DFT results

Compound & Space group & System & Functional & Remark & Result & observed \\
\hline
KTl2In3F12 & R-3m & - & r²SCAN & - & mean Bader charge (K) 0.91 e; mean Bader charge (Tl) 0.90 e; mean Bader charge (In) 2.20 e; mean Bader charge (F) -0.78 e & - \\
IrMnPtTi & Pmmm & - & r²SCAN & doubtful & bulk modulus 214 GPa & - \\
pyrochlore yttrium zirconate & - & - & G0W0 with spin-orbit coupling & - & computed band gap 4.94 eV & - \\
K2SbScTe4 & P2/m & - & r²SCAN+rVV10 shifted to the HSE06 gap & - & refractive index at long wavelengths 3.14; electronic permittivity 9.86; refractive index at 589 nm 4.76; birefringence at long wavelengths 0.603; birefringence at 589 nm 2.401; onset of direct absorption at 1 per μm 1.76 eV & - \\
B3CsO9Zn4 & P2/c & temp. 600 K & r²SCAN & - & median free path (heat carriers) 8.6 nm; median speed (heat carriers) 2.0 km/s; median lifetime (heat carriers) 3.6 ps & - \\
CoNiPtV & Pmmm & - & r²SCAN & metallic, and in good metals electrons carry most of the heat & bulk over shear modulus 1.70; longitudinal sound speed 5.52 km/s; transverse sound speed 3.17 km/s; mean sound speed 3.52 km/s; Debye temperature 453 K; minimum lattice thermal conductivity 1.2 W/(m K) & - \\
C19H25NO8 & P1 & - & r²SCAN+rVV10 & - & elastic constant (C24) -5.5 GPa; elastic constant (C25) -0.4 GPa; elastic constant (C26) 0.9 GPa; elastic constant (C34) -7.6 GPa; elastic constant (C35) 2.8 GPa; elastic constant (C36) -2.0 GPa & - \\
SiSb2Te4 & R3m & R3m order with 30% unlike pairs & r²SCAN+rVV10 & - & density 6.097 g/cm³; mean distance to the nearest neighbour 2.957 Å; lattice constant a 4.213 Å; lattice constant c 83.13 Å & - \\
CoFeGe4Mn2Y2 & C222 & - & HSE & - & formation energy -0.57 eV per atom & - \\
AuO6Sb3 & P2/m & - & DFT-LDA & doubtful: it includes the strain energy of another functional's geometry & formation energy -1.12 eV per atom & - \\
Cl6K3MgNa & R-3c & - & r²SCAN+rVV10 & - & mean Bader basin volume (K) 20.5 Å³; mean Bader basin volume (Na) 9.5 Å³; mean Bader basin volume (Mg) 5.4 Å³; mean Bader basin volume (Cl) 33.4 Å³ & - \\
Ta4Ti4W3 & C2/m & - & GGA-PBEsol & - & density of states within about 0.4 eV of the Fermi level 1.137 states/eV per atom & - \\
GaNi12Sb3 & P4/mmm & - & r²SCAN & - & field gradient Vzz (Ga) -0.06 ×10²¹ V/m²; field gradient's asymmetry (Ga) 0.00; quadrupole coupling size (Ga) 0.232 MHz; highest NQR line (Ga) 0.116 MHz & - \\
Al5Ti3 & Cmmm & - & r²SCAN & - & interband ε2 (0.5 eV) 71; interband ε2 (0.75 eV) 49; interband ε2 (1 eV) 37; interband ε2 (1.25 eV) 30; interband ε2 (1.5 eV) 24; interband ε2 (2 eV) 19 & - \\
MoNb3W & C2/m & - & r²SCAN & - & interband ε2 (3 eV) 20; interband ε2 (5 eV) 24 & - \\
GaIr4Zn2Zr & P4/mmm & - & r²SCAN & - & formation energy -0.59 eV per atom & - \\
Cd6SeTe5 & Cm & - & HSE & - & lowest optical phonon at the zone centre (negative if imaginary) 28.46 cm⁻¹ & - \\
K2ZrSi3O9 & P63/m & N on O's site, site 6h at 0.48 0.39 0.25 & HSE & further charges may be stable & transition level above valence band (0/-1) 2.71 eV; transition level below conduction band (0/-1) 3.97 eV & - \\
Ti2Cu3/silicon(111) Schottky contact & - & - & r²SCAN & - & interface energy -0.36 J/m² & - \\
gamma-tellurium dioxide & - & point defect Cl_{O}, site at 0.17 0.25 0.22, multiplicity 4, Wyckoff letter a & r²SCAN with HSE06 band edges & - & zero phonon line (hole capture at charge 0) 2.86 eV; relaxation energy (hole capture at charge 0) 1.07 eV; mean phonon energy (hole capture at charge 0) 38 meV; lower bound on the Huang Rhys factor (hole capture at charge 0) 28.1; classical barrier to nonradiative capture (hole capture at charge 0) 0.76 eV; emission peak if radiative (hole capture at charge 0) 1.80 eV & - \\
chalcopyrite silver indium selenide & - & biaxially strained by +1.5% in the (110) plane, cell otherwise fixed & r²SCAN & - & lowest optical phonon at the zone centre (negative if imaginary) 28.88 cm⁻¹ & - \\
Ca2Sn & Pnma & In on Sn's site & r²SCAN with HSE06 band edges & - & transition level above valence band (0/-1) 0.09 eV; transition level below conduction band (0/-1) 0.31 eV & - \\
PSc6Sn2 & P-62m & - & r²SCAN & - & electrons per atom (filled shells, P 3p) 4.1; band centre from the Fermi level (filled shells, P 3p) -3.93 eV & - \\
B2CaO6Ti & R-3 & - & r²SCAN & - & vibrational free energy (50 K) 98 meV/atom; vibrational free energy (100 K) 98 meV/atom; vibrational free energy (200 K) 92 meV/atom; vibrational free energy (298 K) 80 meV/atom; vibrational free energy (600 K) 14 meV/atom; vibrational free energy (1000 K) -125 meV/atom & - \\
Ga2STe3Zn & P1 & - & r²SCAN+rVV10 and r²SCAN & - & strongest infrared line 317 cm-1; strongest infrared line's intensity 456 km/mol; total infrared intensity 1591 km/mol; highest polar longitudinal frequency 340 cm-1 & - \\
C3Mo2S3Sc4 & C2/c & - & r²SCAN & - & formation energy -1.23 eV per atom & - \\
BCu2PmS4 & I-42m & - & r²SCAN & 4f moments left out & magnetic moment 0.00 μB per atom & - \\
magnesium cyanamide & R-3m & uniaxially strained by -3% along [11-20] & GGA-PBEsol & doubtful & lattice thermal conductivity along the c axis at 300 K 28.64 W/(m K) & - \\
dicalcium aluminate & Fmmm & point defect V_{Ca} & r²SCAN with HSE06 band edges & further charges may be stable & zero phonon line (electron capture at charge -1) 3.76 eV; relaxation energy (electron capture at charge -1) 1.10 eV; mean phonon energy (electron capture at charge -1) 70 meV; lower bound on the Huang Rhys factor (electron capture at charge -1) 15.7; classical barrier to nonradiative capture (electron capture at charge -1) 1.61 eV; emission peak if radiative (electron capture at charge -1) 2.66 eV & - \\
hexagonal Ti2AlC(0001) on top of orthorhombic molybdenum trioxide (100) & - & - & r²SCAN+rVV10 with HSE06 band edges & this method failed a lab check: a barrier's change between two metals on one substrate & electron barrier 0.19 eV; hole barrier 3.02 eV & - \\
C3H5Cl3MnN2 & C2/c & - & r²SCAN+rVV10 & - & volume 13.0 Å³ per atom & volume 13.42 Å³/atom (100 K, diffraction) \\
F6InSbZn & P3 & - & r²SCAN+rVV10 & - & energy above hull 199 meV/atom; cohesive energy 3.69 eV/atom; density 4.76 g/cm³; formation energy with spin-orbit coupling -2.301 eV/atom & - \\